formula; symmetry; case; theory; remark; result; lab value
monoclinic CeK₃La₂O₆; C2/m, #12; -; r²SCAN+U; -; "separation of the two highest valence bands in the VBM spin channel 2.92 eV; depth of the opposite-spin valence-band top below the VBM 2.95 eV"; -
hexagonal PdPt₂Zn₃Zr₃; P-62m, #189; -; r²SCAN; -; "modulus of elasticity in shear 47.2 GPa; E 128 GPa; Poisson coefficient 0.36; density ρ 10.3 g/cm3; bulk modulus 151 GPa; Ranganathan–Ostoja-Starzewski anisotropy index 0.99"; -
triclinic C₁₄H₂₀Cl₂N₄O₄; P-1, #2; -; r²SCAN+rVV10; -; "E_above_hull 317 meV atom⁻¹; cohesive energy of the solid 4.49 eV atom⁻¹; density ρ 1.51 g/cm3"; -
orthorhombic Mo₂Ta; Cmmm, #65; -; HISS; -; computed band gap 0.00 eV; -
monoclinic manganese bismuth selenide; C2/m, #12; (101)-oriented surface, Se-terminated, with Se and Se beneath; r²SCAN+rVV10; -; on-site magnetic moment μ of the outermost Mn atoms 4.30 μB; -
Pd5Te; C2/m; -; r²SCAN; -; DOS(E_F) (with SOC) 0.53 per eV per atom; -
monoclinic Mg₂NiO₆Sb; P2₁/m, #11; -; r²SCAN+U; -; ΔE_f -1.97 eV atom⁻¹; -
tetragonal CoCuHf₂; P4/mmm, #123; -; r²SCAN; -; "magnitude of the spin contribution to the hafnium magnetic moment in the presence of SOC 0.21 μB; magnitude of the spin contribution to the cobalt magnetic moment in the presence of SOC 1.49 μB; net spin moment μ_S from a spin-orbit calculation 0.49 μB per formula unit"; -
half-Heusler RhSbTh; -; (110)-oriented surface, thickness t = 7.0 Å; HSE06; -; surface EA 3.23 eV; -
hexagonal Co₃Mn₂Si; P6₃/mmc, #194; -; GGA-PBEsol; -; "isotropic aggregate V_S 3.121 km s⁻¹; Debye temperature from elastic constants 462.7 K"; -
NaSr2SbS4; Cm; -; r²SCAN+rVV10; -; compression modulus 39 GPa; -
hexagonal AgAl₂AuO₄; P-6m2, #187; at a temperature of 300 K; r²SCAN; -; "lattice contribution to the thermal conductivity along a within one grain of size 100 nm 30 W m-1 K-1; lattice thermal conductivity along the b axis within a single 100 nm grain 30 W m-1 K-1; intragrain lattice thermal conductivity along c for a grain size of 100 nm 10 W m-1 K-1"; -
Pu3Br3F5; P-62m; -; r²SCAN+rVV10; -; "magnitude of the spin contribution to the plutonium magnetic moment in the presence of SOC 4.53 μB; net spin moment μ_S from a spin-orbit calculation 15.56 μB per formula unit"; -
BP (110)/LaTaO₄ (100) stack; -; -; r²SCAN+rVV10 with HSE06 band edges; -; "valence-band edge of BP above that of LaTaO₄ 2.89 eV; conduction-band edge of BP above that of LaTaO₄ -0.160 eV"; -
Ba3Sc2Ge4O14; C2; -; r²SCAN; -; "modulus of elasticity in shear 44.7 GPa; E 116 GPa; Poisson coefficient 0.30; density ρ 4.94 g/cm3; bulk modulus 94.7 GPa; Ranganathan–Ostoja-Starzewski anisotropy index 0.10"; -
C12H13Cl3O; P21; -; r²SCAN+rVV10; -; ΔE_f -0.18 eV atom⁻¹; -
half-Heusler BiMgNi; -; neutral Va_Mg, under magnesium-rich conditions; r²SCAN; -; E_form 1.67 eV; -
orthorhombic AgRb₂S₄Ta; Fddd, #70; -; r²SCAN with spin–orbit coupling; -; "valence-band spin splitting Δ_v 0.00 meV; k-linear spin-splitting coefficient of the valence band 0.00 eV Å; conduction-electron spin splitting 0.00 meV; conduction-band spin-splitting constant α 0.00 eV Å"; -
monoclinic AuBiCa₄; P2₁/m, #11; -; r²SCAN; -; ΔE_f -0.70 eV atom⁻¹; -
trigonal barium silicide; P-3m1, #164; (11-20) biaxial strain, ε_∥ = -2.25%, ε_⊥ = 0; HSE06; -; computed band gap 0.00 eV; unstrained BaSi2 (Pnma): band gap = 1.24 eV (diffuse reflectance)
t-sodium tetrathioantimonate; -; -; PBE0; -; V/N 23.6 Å^3/atom; volume = 23.39 Å³/atom (diffraction)
amorphous S-Ge-Sb (29 at.% Ge and 9 at.% Sb, balance S); -; -; HSE06; a learned potential made the glass; computed electronic band gap ignoring tail states 2.764 eV; -
YP7; P21/c; electrons; r²SCAN with spin–orbit coupling; The undoped crystal's own electrons and holes change the coefficient by 10 μV/K or more up to 10¹⁸ per cm³ at 600 K and up to 10¹⁹ at 900 K, and the second set's often at heavier doping and lower temperature too. Those values hang on the gap, and on giving electrons and holes the same relaxation time. r2SCAN usually makes a gap too narrow. HSE06 gives these bands a gap of 1.14 eV; "thermoelectric power at 900 K and a carrier density of 1e+18 cm⁻³ -189 μV/K; thermoelectric power at 900 K and a carrier density of 1e+19 cm⁻³ -423 μV/K; thermoelectric power at 900 K and a carrier density of 1e+20 cm⁻³ -285 μV/K; thermoelectric power at 900 K and a carrier density of 1e+21 cm⁻³ -104 μV/K"; -
Ni7AlSb2As2; I4/mmm; -; r²SCAN; -; ΔE_f -0.29 eV atom⁻¹; -
InSb (110)/SrHfO₃ (001) stack; -; -; r²SCAN+rVV10 with HSE06 band edges; -; "valence-band edge of InSb above that of SrHfO₃ 3.49 eV; conduction-band edge of InSb above that of SrHfO₃ -2.16 eV"; -
hexagonal Al₃YZr₅; P6₃/mcm, #193; -; r²SCAN; -; "nearest-neighbour Zr–Al distance 2.79 Å; shortest Y–Y distance 3.01 Å; shortest Zr–Zr distance 3.01 Å"; -
trigonal N₂TaY; P3m1, #156; P3m1 chemical order, 25% hetero-pairs; SCAN+rVV10; doubtful: it includes the strain energy of another functional's geometry; energy relative to the ordered P63/mmc structure 209.0 meV atom⁻¹; -
tetragonal HfP₂S₆; P4₂/m, #84; at a temperature of 300 K; r²SCAN; -; "frequency ω at which the normalized cumulative κ_L reaches 50% 24 cm^-1; frequency ω at which the normalized cumulative κ_L reaches 90% 83 cm^-1"; -
NaBiSeTe; R3m; -; mBEEF; doubtful; hole eff. mass (directional harmonic avg.) 0.647 mₑ; -
tetragonal Ge₂LaRu₂Sr; P4mm, #99; -; r²SCAN; -; "T_c using a Morel–Anderson pseudopotential μ* of 0.10 0.53 K; T_c using a Morel–Anderson pseudopotential μ* of 0.16 0.00 K"; -
rhombohedral NdTh; R-3m, #166; -; r²SCAN; -; "density ρ 9.37 g/cm3; energy relative to competing phases 50 meV atom⁻¹; electronic DOS g(E_F) 1.38 per eV per atom"; -
tetragonal F₁₃KSb₄; I4/m, #87; -; r²SCAN+rVV10; -; "computed minimum direct band gap 5.20 eV; computed band gap with SOC 5.07 eV"; -